tetragonal Ga$_{4}$Ru$_{5}$Sc [P4/mmm] | DFT-r2SCAN | L* (CIELAB colour) 68 | color coordinate a* -3 | colour coordinate b* -6 | chroma in the CIE L*a*b* colour space 6
monoclinic YGdO$_{2}$F$_{2}$ [C2/m] | DFT-r2SCAN (remark: doubtful) | electron band mass 4.25 m0
monoclinic Sn$_{2}$CrF$_{6}$ [C2/c] | r²SCAN+U+rVV10 | fully spin-polarised energy range at the top of the valence band 1.67 eV | opposite-spin conduction band edge above the CBM 0.39 eV
HgP2 [Pna21] | HSE06 + SOC | carrier concentration n = p in the undoped material at 900 K 1.3e+15 cm^-3
Fe4Ni3 [I4/mmm] | DFT-r2SCAN | net spin moment 2.0 μ_B/atom
orthorhombic InCo$_{2}$Y$_{2}$ [Immm] | DFT-r2SCAN | n(Y 4d) per atom summed over filled states 2.1 | occupied Y 4d band center relative to the Fermi level -1.84 eV | n(Co 3d) per atom summed over filled states 7.8 | occupied Co 3d band center relative to the Fermi level -2.09 eV | n(In 5s) per atom summed over filled states 1.2 | occupied In 5s band center relative to the Fermi level -5.96 eV
tetragonal Ru$_{5}$Sc$_{2}$GeB$_{2}$ [P4/mbm] | DFT-r2SCAN | Bader partial charge averaged over Sc sites 1.59 e | Bader partial charge averaged over Ru sites -0.51 e | Bader partial charge averaged over Ge sites 0.05 e | Bader partial charge averaged over B sites -0.34 e
orthorhombic Al$_{4}$BaS$_{7}$ [Pmn2$_{1}$], holes | r²SCAN + SOC | absolute Seebeck coefficient S(T = 600 K) at doping level N = 1e+18 cm⁻³ 682 μV K⁻¹ | absolute Seebeck coefficient S(T = 600 K) at doping level N = 1e+19 cm⁻³ 484 μV K⁻¹ | absolute Seebeck coefficient S(T = 600 K) at doping level N = 1e+20 cm⁻³ 286 μV K⁻¹ | absolute Seebeck coefficient S(T = 600 K) at doping level N = 1e+21 cm⁻³ 99 μV K⁻¹
triclinic Zr$_{3}$Y$_{4}$O$_{12}$ [P$\bar{1}$] | DFT-HSE06 | calculated electronic band gap 5.8 eV
orthorhombic ZrCaO$_{3}$ | DFT-PBEsol | electron band mass 0.83 m0
orthorhombic Fe$_{2}$Mg$_{3}$O$_{7}$ [Cmc2$_{1}$] | r²SCAN+U and HSE06 | max. polar LO freq. 739 cm^-1
(001)-oriented orthorhombic Co$_{2}$LaCaGe$_{4}$ surface [Amm2], Ge termination above La and, on the other side, Ge termination above Ca | DFT-r2SCAN | surface energy γ̄ (mean of top and bottom surfaces) 1.26 J m⁻² | mean direction-averaged surface stress (tensile positive) -0.8 N/m
rhombohedral Bi(0001)/tetragonal SrMoO$_{4}$(001) interface | r²SCAN+rVV10 (remark: this method failed a lab check: work of separation) | work of separation per unit area 0.288 J m⁻²
tetragonal Y$_{2}$S$_{2}$Te [I4/mmm] | DFT-HSE06 (remark: doubtful: it includes the strain energy of another functional's geometry) | formation energy -1.8 eV/atom
wurtzite ZnO [P6$_{3}$mc] | PET-OMAD-S+D3(BJ) (machine-learned potential) | cell volume per atom 12 A^3/atom; vs expt.: volume 11.90 Å³/atom (293 K, diffraction)
triclinic Ti$_{3}$Se$_{5}$ [P$\bar{1}$] | DFT-r2SCAN | intraband plasma frequency 1.39 eV | Fermi velocity v$_{F}$ (rms) 1.89 ×10⁵ m/s | product of electrical resistivity ρ and carrier mean free path λ 51.5 ×10⁻¹⁶ Ω m² | min. plasma freq. 0.90 eV | ω$_{p}$,max 1.89 eV | best-axis ρλ 30.8 ×10⁻¹⁶ Ω m²
trigonal Ga$_{4}$NP$_{2}$As [P3m1], P3m1 atomic arrangement with 10% mixed pairs | rMS-RPBEl (remark: doubtful: it includes the strain energy of another functional's geometry) | ΔE relative to the P3m1 ordered structure (20% unlike pairs) -0.687 meV per atom
orthorhombic RhMgSr$_{2}$O$_{5}$ [Cmc2$_{1}$] | DFT-r2SCAN | Bader partial charge averaged over Sr sites 1.57 e | Bader partial charge averaged over Mg sites 1.73 e | Bader partial charge averaged over Rh sites 1.49 e | Bader partial charge averaged over O sites -1.27 e
orthorhombic La$_{4}$N$_{2}$S$_{3}$ [Pnnm] | DD-r²SCANH with spin-orbit coupling | calculated electronic band gap 2.3 eV
monoclinic Au$_{2}$La$_{3}$N [C2/c] | DFT-r2SCAN | DOS(E$_{F}$) 0.58 per eV per atom
cubic GaCuCoTa [F$\bar{4}$3m] | DFT-r2SCAN | distance to the convex hull 143 meV per atom | atomization energy per atom 4.99 eV/atom | calculated density 11.74 g cm⁻³ | heat of formation with spin-orbit effects included -0.136 eV/atom
LaSbTe [P4/nmm] | r²SCAN+rVV10 | spectral reflectance R(λ) at 450 nm 37 % | spectral reflectance R(λ) at 550 nm 26 % | spectral reflectance R(λ) at 633 nm 29 % | spectral reflectance R(λ) at 650 nm 33 %
cubic ZnMgRb$_{2}$F$_{6}$ [Fm$\bar{3}$m] | PET-MAD-S 1.6 (machine-learned potential) | min. optical phonon freq. at Γ (imag. as negative) 115.9 cm^-1 | directionally averaged lattice thermal conductivity κ$_{L}$ at 300 K 3.847 W/(m K) | average lattice thermal conductivity of the isotopically pure crystal at 300 K 3.874 W/(m K)
tetragonal In$_{6}$IrMg$_{2}$Sc$_{2}$ [P4/mmm] | DFT-r2SCAN | spectral reflectance R(λ) at 450 nm 51 % | spectral reflectance R(λ) at 550 nm 58 % | spectral reflectance R(λ) at 633 nm 60 % | spectral reflectance R(λ) at 650 nm 60 %
orthorhombic SnZrTe$_{4}$ [Cmc2$_{1}$] | derived from AMSET without the carriers' screening of phonons (r²SCAN's bands fitted to HSE06's, with spin-orbit coupling), and from the phonons' Boltzmann equation (r²SCAN+rVV10) | maximum p-type thermoelectric figure of merit at 600 K (κ$_{L}$ scaled from 300 K) 0.334
melt-quenched amorphous Al$_{0.56}$Hf$_{0.23}$La$_{0.16}$Sr$_{0.05}$O$_{x}$ | r²SCAN with HSE06's shift (remark: a learned potential made the glass) | calculated Tauc gap 5.806 eV | index of refraction at 633 nm 1.842
orthorhombic ZnAu$_{2}$Mg$_{2}$ [Immm] | DFT-r2SCAN (remark: metallic, and in good metals electrons carry most of the heat) | B/G 3.82 | longitudinal sound velocity 3.57 km s⁻¹ | transverse speed of sound 1.57 km s⁻¹ | mean acoustic wave velocity 1.78 km s⁻¹ | θ$_{Debye}$ 200 K | minimum lattice thermal conductivity κ$_{min}$ 0.53 W/(m K)
monoclinic AlGa$_{3}$Pd$_{2}$Sc$_{2}$ [Cm] | DFT-r2SCAN | elastic constant C$_{46}$ 0.2 GPa
Rb2KCdF5 [Immm] | DFT-HSE06 | calculated smallest direct gap 6.27 eV | calculated electronic band gap E$_{g}$ with SOC included 6.00 eV
NbRhGe [F-43m] | DFT-HSE06 | electron band mass 0.24 m0
URu2Si2 [I4/mmm] | DFT-r2SCAN | spin magnetic moment μ$_{S}$ on the uranium atom 2.26 Bohr magnetons; vs expt.: ordered moment 0.03 μB (CeCu2Si2 type, for U)
monoclinic Sc$_{5}$Cl$_{8}$ [C2/m] | r²SCAN+rVV10 | Bader partial charge averaged over Cl sites -0.77 e